Computed values

r²SCAN+U gives Ba3Bi2MnO9 (P-3m1) a calculated band gap of 0.00 eV.
DFT-r2SCAN predicts that La5AuGa2 (I4/mcm) has a calculated band gap of 0.00 eV.
DFT-HSE06 predicts that a Zr2N(10-10) slab (P-3m1, No. 164) (thickness t = 8.5 Å) has a calculated band gap of 0.00 eV.
r²SCAN+rVV10 gives MgSnBi2 (I-42d) a calculated band gap of 0.00 eV.
MS-PBEl predicts that Sn2GePb5 (Cmm2, No. 35) (ε_biax = +3% in the (001) plane) has a calculated band gap of 0.00 eV.
DFT-HSE06 gives Yb(HF)(BF4)2F (P21/m, No. 11) a calculated band gap of 5.84 eV.
DFT-r2SCAN predicts that YScCu2 (Amm2, No. 38) has a calculated band gap of 0.00 eV.
DFT-HSE06 predicts that Mg6S3Se2Te (R3m, No. 160) has a calculated band gap of 2.24 eV.
HSE06+D3(BJ) gives C7H7Cl2CuN7 (P-1) a calculated band gap of 2.77 eV.
DFT-HSE06 gives Cu2CdGeTe2Se2 (C2, No. 5) a calculated band gap of 0.79 eV.
HSE06+D3 gives antimony(V) chloride (SbCl5) (P63/mmc, No. 194) (at 1 GPa) a calculated band gap of 2.97 eV.
DFT-HSE06 gives BaCu2SiS4 (I222, No. 23) a calculated band gap of 2.28 eV.
DFT-HSE06 predicts that Rb3CeBr6 (P21/c, No. 14) has a calculated band gap of 4.85 eV.
DFT-r2SCAN gives MoFeSi (Pnma) a calculated band gap of 0.00 eV.
B3LYP gives Zn2Mo3O8 (P63mc, No. 186) a calculated band gap of 3.29 eV. When Zn2Mo3O8 (P63mc) is measured, the band gap is 1.75 eV (polar hexagonal A2Mo3O8 (kamiokite type), single crystal, optical transmittance).
DFT-HSE06 gives Na2BaGeTe4 (I-42m, No. 121) a calculated band gap of 0.72 eV.
DFT-HSE06 predicts that NaRa3RuO6 (R-3c, No. 167) has a calculated band gap of 2.89 eV.
r²SCAN+U gives CaMn2O4 (Fddd) a calculated band gap of 2.14 eV.
DFT-HSE06 predicts that Ce5Sm3N8 (R-3m, No. 166) (remark: 4f levels left out) has a calculated band gap of 0.00 eV.
DFT-HSE06 gives Li2UV2S6 (C2/m, No. 12) a calculated band gap of 1.01 eV.
DFT-r2SCAN predicts that TmVO4 (I41/amd) (remark: 4f levels left out) has a calculated band gap of 3.32 eV. When it is measured, the band gap is 3.7 eV (optical measurement).
DFT-HSE06 predicts that TaMoIr2 (Cmmm) has a calculated band gap of 0.00 eV.
DFT-r2SCAN predicts that AuO (F-43m) has a calculated band gap of 0.00 eV.
optB88-vdW gives NbW3Se5Te3 (P3m1, No. 156) a calculated band gap of 0.00 eV.